{"compound": "PuH2CP2O6", "space_group": "No. 12", "method": "DFT (r2SCAN)", "shear modulus [GPa]": 32.2, "Young's modulus [GPa]": 79.1, "Poisson ratio": 0.23, "density [g/cm³]": 4.92, "hydrostatic bulk modulus [GPa]": 44.8, "universal anisotropy index": 0.79}
{"compound": "La2YAg3", "space_group": "No. 123", "method": "DFT (r2SCAN)", "shear modulus [GPa]": 19.9, "Young's modulus [GPa]": 53.8, "Poisson ratio": 0.35, "density [g/cm³]": 7.24, "hydrostatic bulk modulus [GPa]": 59.5, "universal anisotropy index": 0.53}
{"compound": "cubic K2SiF6", "space_group": "Fm-3m", "method": "DFT (r2SCAN)", "shear modulus [GPa]": 11.8, "Young's modulus [GPa]": 30.5, "Poisson ratio": 0.29, "density [g/cm³]": 2.81, "hydrostatic bulk modulus [GPa]": 24.6, "universal anisotropy index": 0.01, "experiment": "density = 2.67 g/cm³ (hieratite, cubic, specific gravity of mineral)"}
{"compound": "Hg3SeS2", "space_group": "No. 9", "method": "r2SCAN+rVV10", "shear modulus [GPa]": 12.8, "Young's modulus [GPa]": 35.8, "Poisson ratio": 0.40, "density [g/cm³]": 7.73, "hydrostatic bulk modulus [GPa]": 58.7, "universal anisotropy index": 1.7}
{"compound": "In12GeBi3", "space_group": "No. 123", "method": "DFT (r2SCAN)", "shear modulus [GPa]": 5.3, "Young's modulus [GPa]": 15.2, "Poisson ratio": 0.44, "density [g/cm³]": 7.92, "hydrostatic bulk modulus [GPa]": 42.5, "universal anisotropy index": 1.2}
{"compound": "TaCoNi2", "space_group": "No. 38", "method": "DFT (r2SCAN)", "shear modulus [GPa]": 110, "Young's modulus [GPa]": 284}
{"compound": "Y8BiSb5", "space_group": "No. 82", "method": "r2SCAN+rVV10", "shear modulus [GPa]": 35.2, "Young's modulus [GPa]": 90.2, "Poisson ratio": 0.28, "density [g/cm³]": 6.48, "hydrostatic bulk modulus [GPa]": 68.7, "universal anisotropy index": 0.31}
{"compound": "YIn2Sn", "space_group": "No. 123", "method": "DFT (r2SCAN)", "shear modulus [GPa]": 21.9, "Young's modulus [GPa]": 58.8, "Poisson ratio": 0.34, "density [g/cm³]": 7.24, "hydrostatic bulk modulus [GPa]": 61.7, "universal anisotropy index": 0.08}
{"compound": "Ca2ScPt4Si3", "space_group": "No. 115", "method": "DFT (r2SCAN)", "shear modulus [GPa]": 34.6, "Young's modulus [GPa]": 95.1, "Poisson ratio": 0.37, "density [g/cm³]": 8.96, "hydrostatic bulk modulus [GPa]": 124, "universal anisotropy index": 0.99}
{"compound": "La2ScAg2", "space_group": "No. 127", "method": "DFT (r2SCAN)", "shear modulus [GPa]": 13.1, "Young's modulus [GPa]": 36.4, "Poisson ratio": 0.39, "density [g/cm³]": 6.43, "hydrostatic bulk modulus [GPa]": 54.6, "universal anisotropy index": 2.1}
{"compound": "wurtzite LaN", "method": "DFT (r2SCAN)", "shear modulus [GPa]": 21.0, "Young's modulus [GPa]": 58.3, "Poisson ratio": 0.39, "density [g/cm³]": 5.79, "hydrostatic bulk modulus [GPa]": 81.1, "universal anisotropy index": 2.1, "experiment": "LaN (cubic, Fm-3m): density = 6.85 g/cm³ (theoretical (fully dense) density); LaN (rocksalt (B1), Fm-3m): bulk modulus = 135 GPa (powder, 300 K, high-pressure XRD)"}
{"compound": "1T-ZrTe2", "space_group": "P-3m1", "method": "r2SCAN+rVV10", "shear modulus [GPa]": 20.5, "Young's modulus [GPa]": 49.2, "Poisson ratio": 0.20, "density [g/cm³]": 6.20, "hydrostatic bulk modulus [GPa]": 25.6, "universal anisotropy index": 1.1, "experiment": "density = 6.38 g/cm³"}